Calculations on ordered AlTlS0.5Se1.5 (space group #156) (-2% biaxial strain parallel to (0001)) with r2SCAN (remark: without LO-TO splitting) yield a top optical phonon of 408 cm⁻¹.
Calculations on GeS2 (space group #122) with r²SCAN+rVV10 yield a computed band gap of 2.10 eV. As measured, GeS2 (amorphous) has an optical gap of 3.07 eV.
With r2SCAN, we obtain for L12 AgAu3 a shear modulus of 23.2 GPa, a Young's modulus of 66.0 GPa, a Poisson ratio of 0.42, a density of 16.6 g/cm³, a hydrostatic bulk modulus of 140 GPa and a universal anisotropy index of 0.87.
Calculations on Cu3Ni(OH)6Cl2 (space group #166) with r²SCAN+U yield a nearest neighbours (O–H) of 0.98 Å, a nearest neighbours (Cu–O) of 1.98 Å, a nearest neighbours (H–Cl) of 2.07 Å and a nearest neighbours (Ni–O) of 2.08 Å.
With r²SCAN+SOC, we obtain for free holes in InOCl (space group #59) a highest power factor over relaxation time (300 K) of 34 ×10¹⁰ W/(m K² s), a highest power factor over relaxation time (600 K) of 59 ×10¹⁰ W/(m K² s) and a highest power factor over relaxation time (900 K) of 69 ×10¹⁰ W/(m K² s).
Calculations on the (10-10) surface of BaAl2O4 (space group P6322) (ending in Al2O over 2 O, from the bulk band edges) with r2SCAN yield a surface ionization energy of 6.94 eV.
With r2SCAN, we obtain for Lu2GeO5 (space group C2/c) a hydrostatic bulk modulus of 76.5 GPa.
Calculations on Ca2HfWO6 (space group #14) with r²SCAN+U yield a Curie Weiss temperature of -29 K.
With r2SCAN, we obtain for MnCoNiZn (space group #216) an interband ε2 (3 eV) of 20 and an interband ε2 (5 eV) of 6.1.
With r2SCAN, we obtain for LaInAl3 (space group #74) a shear modulus of 41.7 GPa, a Young's modulus of 104 GPa, a Poisson ratio of 0.24, a density of 5.00 g/cm³, a hydrostatic bulk modulus of 66.7 GPa and a universal anisotropy index of 0.21.
Calculations on the (102) AgCu2AsTe4 surface (space group #121) with the study of adsorption in HSE06+D4 (starting from r²SCAN's structures) yield an adsorption energy of O by HSE06+D4 of 1.43 eV, an adsorption energy of S by HSE06+D4 of -0.26 eV and an adsorption energy of O less that of S by HSE06+D4 of 1.689 eV.
Calculations on an Y self-interstitial in YBS3O12 (space group #15) with r²SCAN with HSE06 band edges yield an emission width at 300 K (hole capture at charge -3) of 1.08 eV.
With r²SCAN+rVV10, we obtain for C16H13Cl5CoN4 (space group #2) a field gradient Vzz (Co) of 1.11 ×10²¹ V/m², a field gradient's asymmetry (Co) of 0.99, a quadrupole coupling size (Co) of 11.3 MHz and a highest NQR line (Co) of 2.16 MHz.
Calculations on ordered In0.5Ga0.5S0.5Se0.5 (space group #160) (-1.6% biaxial strain parallel to (0001)) with HSE06+D3 yield a strain normal to the (0001) plane of 0.737 %.
Calculations on Cr2O5 (space group #59) (300 K) with r²SCAN+U+rVV10 yield a median free path (heat carriers) of 21 nm, a median speed (heat carriers) of 3.0 km/s and a median lifetime (heat carriers) of 6.4 ps.
Calculations on RhIn3 (space group #63) (under 4 GPa pressure) with LDA yield a computed band gap of 0.00 eV.
Calculations on conduction electrons in Mg3Nb2O8 (space group #64) with HSE06+SOC yield a Seebeck coefficient at 300 K (doping 1e+18 per cm³) of -660 μV/K, a Seebeck coefficient at 300 K (doping 1e+19 per cm³) of -462 μV/K, a Seebeck coefficient at 300 K (doping 1e+20 per cm³) of -266 μV/K and a Seebeck coefficient at 300 K (doping 1e+21 per cm³) of -95 μV/K.
Calculations on Fr2PoS2 (space group #36) with r²SCAN+rVV10 yield an electrons per atom (filled shells, Po 6p) of 3.7, an electrons per atom (filled shells, S 3p) of 4.9 and a band centre from the valence band top (filled shells, S 3p) of -1.76 eV.
Calculations on the (100) VPd surface (space group #129) (18.3 Å thin film) with LDA yield a density of states within about 0.2 eV of the Fermi level of 1.196 states/eV per atom.
With r²SCAN+SOC, we obtain for Ag2HgGeTeS3 (space group #8) a valence spin splitting of 15 meV, a conduction spin splitting of 24 meV and a conduction spin splitting coefficient α of 1.0 eV Å.
Calculations on monazite-type SrCrO4 with r2SCAN yield a lattice constant a of 6.728 Å, a lattice constant b of 7.387 Å, a lattice constant c of 8.593 Å and a cell angle β of 126.56 degrees. In the lab, SrCrO4 (P21/c) shows a = 7.065, b = 7.376, c = 6.741 Å (monazite-type, P21/n setting, powder XRD, on the paper's own axes).
With r²SCAN+rVV10, we obtain for P42/nmc ZrO2(100) on Ia-3 Dy2O3(110) a work of separation of 3.19 J/m², a shortest distance across of 2.10 Å and an interface dipole of 0.95 eV.
With r²SCAN+U, Reuss's bound at 300 K, we obtain for Ni15Ti4O24 (space group P-3m1) a Reuss bulk modulus at 300 K by r2SCAN+U of 186.4 GPa.
With HSE06, we obtain for BaMgSeSO8 (space group #146) a computed band gap of 6.46 eV.
Calculations on Sm3InN (space group Pm-3m) with r2SCAN yield a reflectance (450 nm) of 51 %, a reflectance (550 nm) of 54 %, a reflectance (633 nm) of 60 % and a reflectance (650 nm) of 58 %.
Calculations on Mg2Co3Ga (space group #194) with r2SCAN yield an interband ε2 (3 eV) of 11 and an interband ε2 (5 eV) of 7.1.
With PBEsol, we obtain for MnCo7 (space group #225) (under 3 GPa pressure) a lattice constant a of 6.893 Å, a density of 9.482 g/cm³, a mean distance to the nearest neighbour of 2.437 Å, a shortest distance from Mn to its first shell of neighbours of 2.437 Å, a longest distance from Mn to its first shell of neighbours of 2.437 Å and a change in volume of -1.379 %.
Calculations on AgRhSnS4 (space group #74) with r2SCAN yield a nearest neighbours (Rh–S) of 2.39 Å, a nearest neighbours (Ag–S) of 2.49 Å and a nearest neighbours (Sn–S) of 2.55 Å.
With r2SCAN, we obtain for ZnS (space group #156) (600 K) a cubic forces at classical thermal displacements percent of harmonic of 29, a four phonon percent of heat carrying phonons scattering of 32 and a tunnelling percent of conductivity of 4.
Calculations on La2Mg4NiRh (space group #38) with r2SCAN yield an interband ε2 (3 eV) of 11 and an interband ε2 (5 eV) of 4.4.
With r2SCAN, we obtain for YSF (space group #12) a field gradient Vzz (F) of -4.65 ×10²¹ V/m² and a field gradient's asymmetry (F) of 0.12.
With HSE06, we obtain for monoclinic Ga2S3 (space group #9) ((001) in-plane biaxial strain of +2.4%, no out-of-plane cell relaxation) a computed smallest direct gap of 2.886 eV. When unstrained Ga2S3 (Cc) is measured, the band gap is 3.2 eV.